Simulation summary

(S8)3(PBr3) (R3m); r2SCAN+rVV10; ⟨q_Bader⟩(P): 0.92 e; ⟨q_Bader⟩(S): 0.00 e; ⟨q_Bader⟩(Br): -0.31 e
GaCrF6 (R-3), at 300 K; r2SCAN+U; median phonon MFP for thermal transport: 31 nm; median group velocity v_g of the heat carriers: 3.5 km s⁻¹; median relaxation time of heat-carrying phonons: 8.3 ps
Ba2CoIr3O12 (C2/m); r2SCAN+U; Drude plasma energy ħΩ_p: 1.43 eV; Fermi-surface rms average of v_F: 1.52 ×10⁵ m/s; product of electrical resistivity ρ and carrier mean free path λ: 40.3 ×10⁻¹⁶ Ω m²; plasma frequency along the direction where it is lowest: 1.19 eV; ħω_p (max): 1.59 eV; resistivity–mean free path product along the best axis: 35.2 ×10⁻¹⁶ Ω m²
FeZr3F15 (R-3c), at 600 K; r2SCAN+U; median phonon MFP for thermal transport: 3.9 nm; median group velocity v_g of the heat carriers: 3.0 km s⁻¹; median relaxation time of heat-carrying phonons: 1.2 ps
AlSiAsS (P3m1); r2SCAN+rVV10; shear modulus G: 21.1 GPa; Young's modulus of elasticity: 52.7 GPa; Poisson ratio (ν): 0.25; mass density: 2.97 g/cm^3; incompressibility K: 24.6 GPa; A^U: 7.6
amorphous Hf2Si2O5N2, C on N's site, mean over sites; HSE06 (remark: this method failed its lab check in oxides; a learned potential made the glass); Anderson effective correlation energy U for the +1 charge state: 0.17 eV; Anderson effective correlation energy U for the 0 charge state: 0.19 eV
TiWB (Cmcm), (010) surface; r²SCAN; γ_surf: 3.07 J/m²
Pd5ZnIn2 (Pbam); r²SCAN; absorption cross section per unit volume of a small sphere in water from 400 to 700 nm: 22 μm²/μm³; absorption cross section per unit volume of a small sphere in water from 700 to 1350 nm: 3.3 μm²/μm³
Cu2TaNiS4 (P-42m); r2SCAN+rVV10; mass density: 5.15 g/cm^3; E_hull (compound itself excluded from the hull): 70 meV/atom; cohesive energy of the solid: 4.88 eV atom⁻¹; N(E_F): 0.05 per eV per atom
Pr9Ga4 (I4/m); r²SCAN; product of resistivity and electron mean free path along the least favourable axis: 42.8 ×10⁻¹⁶ Ω m²
cubic double perovskite Ba2ScTaO6; HSE06; theoretical smallest direct band-gap energy E_g,dir: 4.68 eV; theoretical band gap in the presence of spin-orbit coupling: 4.61 eV; vs measured: band gap 4.66 eV (powder, diffuse reflectance)
YRh3P (I4mm); r²SCAN; 11 component of the elastic stiffness tensor in Voigt notation: 237 GPa; 12 component of the elastic stiffness tensor in Voigt notation: 139 GPa; 13 component of the elastic stiffness tensor in Voigt notation: 157 GPa; 33 component of the elastic stiffness tensor in Voigt notation: 255 GPa; 44 component of the elastic stiffness tensor in Voigt notation: 52.0 GPa; 66 component of the elastic stiffness tensor in Voigt notation: 101 GPa
film of LaS(100) on HfGeO4(001); r2SCAN+rVV10 (remark: this method failed a lab check: work of separation); interfacial work of separation: 1.88 J/m²
CsGaSiO4 (P6_3); r²SCAN; r²SCAN energy gap without spin-orbit interaction: 4.87 eV
FeBe3 (P4/mmm), under uniaxial strain of +0.8% in the [110] direction; rev-vdW-DF2 (remark: not the ground state); magnetic moment: 0.00 Bohr magnetons per atom
layered antiperovskite Na4OI2, n-type carriers; r2SCAN + spin-orbit coupling; Seebeck coefficient S at room temperature and doping concentration 1e+18 cm⁻³: -338 μV/K; Seebeck coefficient S at room temperature and doping concentration 1e+19 cm⁻³: -155 μV/K; Seebeck coefficient S at room temperature and doping concentration 1e+20 cm⁻³: -43 μV/K
Sc3O4 (Cmmm); r²SCAN; lowest of the three principal plasma energies: 2.97 eV; ratio of the second-largest to the largest principal plasma energy: 0.99; planar-surface α_s: 51 %; T_vis (daylight, 10 nm thick film): 94 %; −ε_1/ε_2 at 633 nm: 0.00; R(633 nm): 46 %
GaAl3P2Bi2 (R3m), +1.5% (0001) biaxial strain, out-of-plane dimension fixed; r²SCAN; average nearest-neighbor distance ⟨d_NN⟩: 2.507 Å; shortest bond length from Ga to its first coordination sphere: 2.535 Å; d_max from Ga to its first coordination shell: 2.749 Å
Hf3WAl8 (R3m); r²SCAN; spectral position of the reflectivity minimum: 720 nm; reflectance at the dip: 52 %
CaEuAuAs (F-43m); r²SCAN; saturation magnetization: 0.83 T; P(E_F): 96 %
Pd2AgGa6 (C2/m); r²SCAN; Re ε_r at 633 nm wavelength: -2.5; imaginary part of the dielectric function at 633 nm: 28
PdSnAs (F-43m); r²SCAN; D(E_F): 0.58 per eV per atom
Cu3TaTe3S (R3m), absolute temperature 300 K; r2SCAN+rVV10; κ_ph ∥ a: 5.3 W m⁻¹ K⁻¹; b-direction phonon thermal conductivity k_ph: 5.3 W m⁻¹ K⁻¹; κ_lat (c axis): 5.1 W m⁻¹ K⁻¹
(100) Bi5Nb3O15 surface (Pnc2); band alignment in G0W0 (on r2SCAN's bands) (remark: from the mean of two faces 0.6 eV apart; the crystal distorts in a learned potential); surface G₀W₀ ionization energy (IE) of the lowest-energy facet: 6.04 eV; surface electron affinity χ at the G_0W_0 level: 3.18 eV
HfGeO4 (I4_1/amd); r²SCAN; rms displacement of Hf along c at 298 K: 0.053 Å; root mean square atomic displacement (Hf, ⊥ c, 298 K): 0.054 Å; rms displacement of Ge along c at 298 K: 0.046 Å; root mean square atomic displacement (Ge, ⊥ c, 298 K): 0.059 Å; rms displacement of O along c at 298 K: 0.066 Å; root mean square atomic displacement (O, ⊥ c, 298 K): 0.084 Å
Ca2VO3(AsO4) (Cm); r²SCAN; electronic contribution to the dielectric constant: 3.16; phonon contribution to the static permittivity: 5.12; index of refraction (n): 1.78; linear birefringence: 0.052; R (below E_g): 0.078; electronic part of the polarisability (α_el): 16.0 Å³ per formula unit
B2 TiCo (Pm-3m); r2SCAN + spin-orbit coupling; orbital moment μ_L of Ti for spins parallel to the a axis: -0.010 μB; orbital moment μ_L of Co for spins parallel to the a axis: 0.039 μB
Y5O4(TeO3)2Cl3 (C2/m); r²SCAN; Y 4d orbital occupancy per atom: 1.2; occupied Y 4d band centre relative to the VBM: -2.26 eV; Te 5s orbital occupancy per atom: 1.3; occupied Te 5s band centre relative to the VBM: -7.95 eV; Te 5p orbital occupancy per atom: 1.9; occupied Te 5p band centre relative to the VBM: -4.15 eV
PuCu2Si2 (I4/mmm), (100) surface, 7.9 Å film; r²SCAN (remark: not the ground state; doubtful: the cell isn't fully relaxed); E_vac − E_F: 4.02 eV
C6H2N10O10 (P2_1/c); HSE06; theoretical smallest direct band-gap energy E_g,dir: 3.80 eV; theoretical band gap in the presence of spin-orbit coupling: 3.80 eV
hexagonal Ni2P; r²SCAN; (1/ρ)(dρ/dT) at room temperature: 0.37 % per K; ρ(77 K): 6.7 uOhm cm; 8 nm wire resistivity at room temperature along the best of three axes: 57 uOhm cm; current-weighted electron mean free path at room temperature: 3.8 nm; transport relaxation time τ_tr (Drude model, 300 K): 8.1 fs; electronic thermal conductivity LσT at room temperature (Wiedemann–Franz): 18 W m⁻¹ K⁻¹
CuMn2Se2S2 (F-43m); r²SCAN; nearest-neighbour Cu–S distance: 2.32 Å; nearest-neighbour Cu–Se distance: 2.33 Å; nearest-neighbour Mn–S distance: 2.42 Å